Computed values

When cubic ZnCuZrSc (F-43m) is calculated with r2SCAN, the magnetic moment per atom is 0.27 μB/atom.
When Al0.3125Ga0.6875As0.6875P0.3125/GaAs0.625P0.375 on GaAs(001) is calculated with HSE06 with spin–orbit coupling, the conduction band offset ΔE_c (positive if lower in Al0.3125Ga0.6875As0.6875P0.3125) is -0.0997 eV, the valence band offset ΔE_v (positive if lower in GaAs0.625P0.375) is -0.165 eV, the computed band gap of Al0.3125Ga0.6875As0.6875P0.3125 is 1.87 eV and the computed band gap of GaAs0.625P0.375 is 1.61 eV.
When the (10-11) surface plane of rhombohedral Sn4AuCo2 (R-3m) (10.7 Å thick layer) is calculated with r2SCAN, the ⟨d_NN⟩ is 2.589 Å, the distance between the top and bottom atomic planes of the slab is 9.366 Å and the smallest interatomic separation is 2.527 Å.
We ran dielectric-dependent PBE0 on the amorphous BeSiO3/GaN insulator-semiconductor interface (remark: a learned potential made the glass) and found that its computed E_g,ins is 8.983 eV.
When orthorhombic IrNbSi (Pnma) is calculated with r2SCAN, the vibrational free energy at 50 K is 43 meV atom⁻¹, the vibrational free energy at 100 K is 41 meV atom⁻¹, the vibrational free energy at 200 K is 27 meV atom⁻¹, the vibrational free energy at 298 K is 4 meV atom⁻¹, the vibrational free energy at 600 K is -108 meV atom⁻¹ and the vibrational free energy at 1000 K is -315 meV atom⁻¹.
When orthorhombic Cu3W (Pmm2) is calculated with r2SCAN, the volume is 12.8 Å3/atom.
We ran PBEsol on monoclinic AuLaSe2 (C2/m) (same cell size and shape as LaAuS2) and found that its computed band gap is 1.04 eV.
We ran PBEsol on tetragonal VZrHf2N4 (P4mm) (remark: not the ground state; without LO-TO splitting) and found that its top zone-centre optical mode is 680 1/cm.
We ran HSE06 on tetragonal Mg2Ba2As2O (I4/mmm) and found that its computed minimum direct band gap is 1.072 eV.
When monoclinic InCsSe2 (C2/c) is calculated with SevenNet-l3i5+D3(BJ) (machine-learned potential), the B_0 is 13 GPa.
When neutral interstitial hydrogen in tetragonal USiS (P4/nmm) (24-atom supercell, referenced to the pure elements) is calculated with PET-OMat-S (machine-learned potential), the E_form is 0.24 eV.
We ran r²SCAN+U on hexagonal NiTlF3 (300 K) and found that its median mean free path of heat-carrying phonons is 17 nm, its median v_g of heat-carrying phonons is 1.7 km s⁻¹ and its thermal-conductivity-weighted median phonon lifetime is 9.7 ps.
When monoclinic C12H8CuI2N2O4 (P2_1/c) is calculated with HSE06, the largest unsigned sphere-projected magnetic moment among copper sites is 0.71 μ_B.
We ran r2SCAN on tetragonal V2Mg2BaO8 (I4_1/acd) and found that its electron band mass is 9.40 m_0.
When rhombohedral VCr3MgSe8 (R3m) is calculated with PET-OMat-S (machine-learned potential) (remark: without LO-TO splitting), the top zone-centre optical mode is 307 1/cm.
We ran r2SCAN on tetragonal In4Pd15V (P4/mmm) and found that its density of states at the Fermi energy is 0.63 per eV per atom.
When hexagonal PtLaAs (P6_3/mmc) is calculated with r2SCAN, the ε′(633 nm) is 7.8 and the imaginary part of the dielectric function at 633 nm is 12.
We ran GFN1-xTB (tight binding) on tetragonal ReNb8 (I4/mmm) (pressure: 8 GPa) and found that its volume is 17.3 Å3/atom.
When tetragonal Al3InAu2 (P-4m2) is calculated with r2SCAN, the stiffness matrix element C11 is 161 GPa, the stiffness matrix element C12 is 70.1 GPa, the stiffness matrix element C13 is 90.1 GPa, the stiffness matrix element C33 is 144 GPa, the stiffness matrix element C44 is 43.6 GPa and the stiffness matrix element C66 is 28.5 GPa.
When MgTiAuPt (F-43m) is calculated with PBEsol, the volume is 16.1 Å3/atom.
When rhombohedral Mg24CSe23 (R3) is calculated with PBEsol, the computed largest spacing between adjacent energy levels near the Fermi level is 1.643 eV and the computed electronic gap between occupied and empty levels is 0.000 eV.
When orthorhombic AlLaO3 (Cmcm) (300 K) is calculated with r2SCAN, the κ_L along a is 3.2 W/m-K, the κ_L,b is 3.6 W/m-K and the c-axis lattice thermal conductivity is 4.8 W/m-K. Measurements on AlLaO3 (R-3c) find a thermal conductivity of 9 W/(m K) (295 K) and a thermal conductivity of 11.5 W/(m K) (295 K, dc heated bar).
We ran r²SCAN+rVV10 on trigonal Cu3SrAs2 (P-3m1) and found that its Wulff-shape surface energy Σγ_hkl A_hkl/ΣA_hkl is 0.80 J/m^2, its Wulff area ratio A_{hkl}/A_total for the dominant form is 37 %, its flatness of the equilibrium crystal habit is 1.158, its degree of elongation of the equilibrium particle shape is 1, its Wadell sphericity of the Wulff polyhedron is 0.91 and its 5 nm particle formation energy is -0.331 eV atom⁻¹.
We ran HSE06 with spin–orbit coupling on p-type carriers in monoclinic Ga2TeSe2 (Cc) and found that its maximum S²σ/τ at room temperature is 4.0 ×10¹⁰ W/(m K² s), its maximum S²σ/τ at 600 K is 12 ×10¹⁰ W/(m K² s) and its maximum S²σ/τ at 900 K is 22 ×10¹⁰ W/(m K² s).
When tetragonal InMnAg2S4 (I-4) (300 K) is calculated with r2SCAN, the phonon frequency below which 50% of the heat is carried is 24 1/cm and the phonon frequency below which 90% of the heat is carried is 55 1/cm.
When β-MoGe2 (I4/mmm) is calculated with PBEsol+DMFT, the largest long-lived d-shell local moment in the paramagnetic state is 0.000 μ_B, the maximum equal-time d-shell moment is 1.712 μ_B and the quasiparticle mass enhancement factor m*/m_b is 1.071.
When tetragonal Zn2RuZr3 (P4/mmm) is calculated with PET-OMat-S (machine-learned potential), the volume is 18.3 Å3/atom.
We ran PET-OMat-S (machine-learned potential) on SbAlF6 (R-3) and found that its elastic constant C44 is 35.85 GPa, its Poisson's ratio (Voigt–Reuss–Hill average) is 0.057, its longitudinal wave velocity of the polycrystalline aggregate is 3.680 km s⁻¹, its transverse acoustic velocity v_T in polycrystalline form is 2.522 km s⁻¹ and its θ_D from the mean sound velocity is 331.4 K.
When cubic MgBa2SeO6 (Fm-3m) is calculated with r2SCAN, the B_0 is 131 GPa.
We ran r2SCAN on cubic GaAuMgY (F-43m) and found that its volume is 20.3 Å3/atom.
We ran r²SCAN+rVV10 with HSE06 band edges on the Li2O(111) [Fm-3m]/CuInSe2(101) [I-42d] interface and found that its valence band offset ΔE_v (positive if lower in CuInSe2) is -1.51 eV and its conduction band offset ΔE_c (positive if lower in CuInSe2) is 4.42 eV.
When the 119Sn Mössbauer spectrum of RbKSn2Br6 (R3) is calculated with r²SCAN+rVV10, the site-averaged isomer shift δ_IS (CaSnO3 or SnO2 reference) is 3.91 mm/s.